Zn₃FeCr₈S₁₆ (#160) by r²SCAN → energy above hull 0.0 meV/atom, cohesive energy 4.05 eV/atom, density 3.94 g/cm³
HfZrTaSe₆ (#146) by PET-OMAD-S (machine-learned potential) (remark: doubtful: it includes the strain energy of another functional's geometry) → formation energy -1.1 eV/atom
C₇H₄O₃S (#14) by r2SCAN+rVV10 → field gradient Vzz (S) -18.6 ×10²¹ V/m², field gradient's asymmetry (S) 0.98, quadrupole coupling size (S) 31.2 MHz, highest NQR line (S) 17.9 MHz
GaAlCl4 (Pnna) by r2SCAN+rVV10 → formation energy -1.5 eV/atom
ε1-copper germanide (#59), [001] axis strained uniaxially by -0.5% by r²SCAN → density of states within about 0.2 eV of the Fermi level 0.261 states/eV per atom, energy relative to the unstrained cell 0.071 meV/atom, uniaxial stress, positive in tension -0.531 GPa
BaAu₂F₁₂ (#115) by r2SCAN+rVV10 → mean Bader basin volume (Ba) 24.1 Å³, mean Bader basin volume (Au) 11.4 Å³, mean Bader basin volume (F) 15.0 Å³
Mn₂FeGe₃ (#65) by r²SCAN → formation energy -0.1 eV/atom
α-tungsten by revTPSS → isotropic shear modulus 167 GPa, isotropic Young's modulus 429 GPa, isotropic Poisson's ratio 0.286, elastic constant C11 567 GPa, elastic constant C12 217 GPa, elastic constant C13 217 GPa; vs observed: shear modulus 160 GPa (isotropic-solid value), Young's modulus 405 GPa (wire), Poisson's ratio 0.29 (bcc), C11 522.39 GPa (cubic, single crystal, 297 K), C12 198 GPa (bcc, single crystal, 298 K)
Rb2CdO2 (Pbcn), electrons by HSE06+SOC → Seebeck coefficient at 300 K (doping 1e+18 per cm³) -370 μV/K, Seebeck coefficient at 300 K (doping 1e+19 per cm³) -183 μV/K, Seebeck coefficient at 300 K (doping 1e+20 per cm³) -53 μV/K
Y₅PtSe₄ (#139) by r²SCAN → interband ε2 (3 eV) 3.5, interband ε2 (5 eV) 6.5
(001)-oriented zinc silicate surface (#122), outermost layer 2 O, subsurface a half-occupied layer of Zn and Si by r²SCAN → outer atoms move out from slab middle (O) 0.03 Å
Sn3SbSe6 (P21/m) by r2SCAN+rVV10 → field gradient Vzz (Sb) 2.70 ×10²¹ V/m², field gradient's asymmetry (Sb) 0.80, quadrupole coupling size (Sb) 35.5 MHz, highest NQR line (Sb) 9.70 MHz
Sr₂GdBiO₆ (#14), calculated at 300 K by r²SCAN → lattice thermal conductivity within one 100 nm grain (a) 2.3 W/(m K), lattice thermal conductivity within one 100 nm grain (b) 2.2 W/(m K), lattice thermal conductivity within one 100 nm grain (c) 2.2 W/(m K)
Sr5AgGa2 (I4/mcm) by r²SCAN → electrons outside the atoms per formula unit 0.13
HfSiO4 (I41/amd), Al on Si's site next to Y on Hf's site by HSE06 (remark: the host may rearrange around Al_Si–Y_Hf(+1)) → binding energy (positive if they attract) (Fermi level at the valence band's top) 0.56 eV
a-Te-Se-Sb (37 at.% Se and 20 at.% Sb, balance Te) by r2SCAN+rVV10 (remark: a learned potential made the glass; this method failed its lab check; its conductivities tend to be low) → Allen-Feldman thermal conductivity at 300 K 0.151 W/(m K), thermal diffusivity at 300 K 0.123 mm²/s
Ag₂Al₂Se₃S (#5), H interstitial by HSE06 → transition level above valence band (+1/-1) 1.61 eV, transition level below conduction band (+1/-1) 0.89 eV
ScHf₂Zr₄ (#166) by r2SCAN-L → density of states within about 0.2 eV of the Fermi level 1.013 states/eV per atom
(001)-oriented BaCu₅Si₃ surface (#63) by r²SCAN → work function 2.5 eV
Cs2ZrBi2 (Ibam) by r2SCAN+rVV10 → formation energy -0.5 eV/atom
amorphous SiO₂–Hf₃Be interface by r²SCAN (remark: a learned potential made the glass) → effective work function 3.705 eV, work function of the parted electrode 3.553 eV
GaIn₃Sb₃As (#25) by PET-MAD-S 1.6 (machine-learned potential) → bulk modulus 46 GPa
(213̄0)-oriented Hf₂SiC surface (#194) by r²SCAN → surface energy 2.1 J/m2
Ca₂Zn₄GaGe₃ (#115) by r²SCAN → states at the Fermi level 0.18 per eV per atom
PbSnZnTe₃ (#107) by PBEsol → formation energy -0.2 eV/atom
VBO₄ (#82), element: O by r2SCAN+U → energy of a vacancy of O in a face 3.37 eV
CaZr₂TeO₈ (#65), Ca on the Zr site, at the defect's most favorable μ limit by r2SCAN with HSE06 band edges → formation energy with Fermi level at valence band top (charge +1) 3.55 eV, formation energy with Fermi level at valence band top (charge 0) 3.44 eV, formation energy with Fermi level at valence band top (charge -1) 4.60 eV, formation energy with Fermi level at valence band top (charge -2) 5.86 eV
LiCrS₂ (#164) by r²SCAN → distance to the next valence band of its spin 0.00 eV
Ba₂GeSe₄ (#11) by HSE06 → computed least direct gap 2.35 eV, computed band gap with spin-orbit coupling 2.29 eV
Mg₈SSe₇ (#156), -3% (0001) biaxial strain by GW (G₀W₀@PBEsol) → computed band gap 4.0 eV
SrS2 (I4/mcm), at 1.5 GPa by r²SCAN (remark: without LO-TO splitting) → highest zone-center phonon frequency 495 cm-1; vs observed: SrS2 (C2/c): highest zone-centre phonon 474 cm⁻¹ (nanostructure, Raman)
P-62m Pt2Ge(10-10) on Pm-3m TmTl(110) by r2SCAN+rVV10 → work of separation 3.22 J/m², shortest distance across 2.68 Å, contact potential 1.29 eV